At the DFT-PBEsol level, BaTiPb2O6 [P4mm] shows a lowest zone-centre optic mode frequency (negative when imaginary) of -70.69 cm⁻¹. According to HSE06 + spin-orbit coupling, the In0.125Ga0.875As0.375Sb0.625/Al0.3125Ga0.6875As0.1875Sb0.8125 heterojunction, (001) orientation, at the in-plane lattice constant of InP has an electron barrier from In0.125Ga0.875As0.375Sb0.625 into Al0.3125Ga0.6875As0.1875Sb0.8125 of 0.468 eV, a hole barrier from In0.125Ga0.875As0.375Sb0.625 into Al0.3125Ga0.6875As0.1875Sb0.8125 of 0.019 eV, a calculated energy gap of In0.125Ga0.875As0.375Sb0.625 of 0.531 eV and a calculated energy gap of Al0.3125Ga0.6875As0.1875Sb0.8125 of 1.018 eV. At the r2SCAN with HSE06 band edges level, a Mg atom occupying a Li lattice site in Li5TaO5 [C2/m] (site multiplicity 4, Wyckoff letter i, coordinates 0.29, 0, 0.15) (remark: further charges may be stable) shows a luminescence band width at 300 K for capture of a hole by the defect with charge 0 of 0.58 eV. At the r2SCAN+rVV10 level, Ba3PtSe2 [Immm] shows an average Ba vibrational frequency ω_av of 84 cm⁻¹, an average Pt vibrational frequency ω_av of 56 cm⁻¹ and an average Se vibrational frequency ω_av of 112 cm⁻¹. At the DFT-PBEsol level, Sr3Ag2Fe2O5S2 [I4/mmm] (remark: not the ground state) shows a density of electronic states g(E) within roughly 0.4 eV on either side of the Fermi level of 0.304 states/eV per atom, a near-E_F spin polarization of -25.44 % and a max. atomic spin moment m_s of 2.945 μB. At the DFT (r2SCAN) level, Zn2AlAsO6 [C2/c] shows a bulk elastic modulus of 181 GPa. At the DFT (r2SCAN) level, CsFe2GeAs [I4mm] shows a cell volume per atom of 24.7 Å3/atom. At the r2SCAN + spin-orbit coupling level, p-type conduction in Li7Ge2 [Cmmm] (remark: The undoped crystal's own electrons and holes change the coefficient by 10 μV/K or more up to 10²¹ per cm³ at 300 K, up to 10²¹ at 600 K and up to 10²¹ at 900 K, and the second set's often at heavier doping and lower temperature too. Those values, of which some even have their sign reversed, hang on the overlap, and on giving electrons and holes the same relaxation time. r2SCAN can close a real gap. HSE06 gives these bands no gap) shows a Seebeck coefficient at 300 K and a carrier concentration of 1e+18 cm⁻³ of -5 uV/K, a Seebeck coefficient at 300 K and a carrier concentration of 1e+19 cm⁻³ of -5 uV/K, a Seebeck coefficient at 300 K and a carrier concentration of 1e+20 cm⁻³ of -5 uV/K and a Seebeck coefficient at 300 K and a carrier concentration of 1e+21 cm⁻³ of -5 uV/K. According to r2SCAN + spin-orbit coupling, RbTlCdO2 [C2/m] has a spin splitting of the valence band of 0.00 meV, a spin-splitting parameter α of the valence band of 0.00 eV Å, a conduction-band spin splitting Δ_c of 0.00 meV and a spin-splitting coefficient α for conduction electrons of 0.00 eV Å. At the r2SCAN, of the electrons alone, at long wavelengths level, Mg4BeSi10O25 [P2/c] shows a refr. index of 1.495 and an optical birefringence of 0.029. According to DFT-PBEsol, hexagonal close-packed aluminum has a cell volume per atom of 16.3 Å3/atom. As measured, Al (Fm-3m) has a volume of 16.41 Å³/atom (diffraction). According to hybrid DFT (HSE06), ordered InAs0.5Sb0.5 [C2/m] has a cell volume per atom of 25.4 Å3/atom. At the r2SCAN+U shifted to the HSE06 gap level, Rb2KVF6 [P-1] shows a n_∞ of 1.45, a high-frequency dielectric constant of 2.10, a n(589 nm) of 1.46, a static electronic birefringence of 0.002, a birefringence (λ = 589 nm) of 0.002 and a V-number of 86. At the rVV10 level, an Ag atom occupying a Pd lattice site (12-fold site) in La3Pd5Si [C2/m] (1/20 substitution) (remark: doubtful: it includes the strain energy of another functional's geometry) shows a substitution energy of 0.97 eV. At the Stillinger-Weber (force field) level, Hg3S2Te [P6_3mc] shows a second-order elastic constant C44 of 17.67 GPa, a Voigt-Reuss-Hill Poisson ratio ν_VRH of 0.357, an isotropic aggregate V_P of 3.154 km/s, an isotropic aggregate V_S of 1.486 km/s and a θ_D^el of 164.8 K. At the MACE-MPA-0 (machine-learned potential) level, TaMoN2 [Pmma] shows a lowest zone-centre optic mode frequency (negative when imaginary) of 70.28 cm⁻¹.